Computed values

V6Cr2Ga (space group C2/m, No. 12) by r2SCAN => volume 13.3 Å³ per atom
PuNi3-type YNi3 by SevenNet-l3i5 (machine-learned potential) => volume 14.4 Å³ per atom [experiment: volume = 14.57 Å³/atom (diffraction)]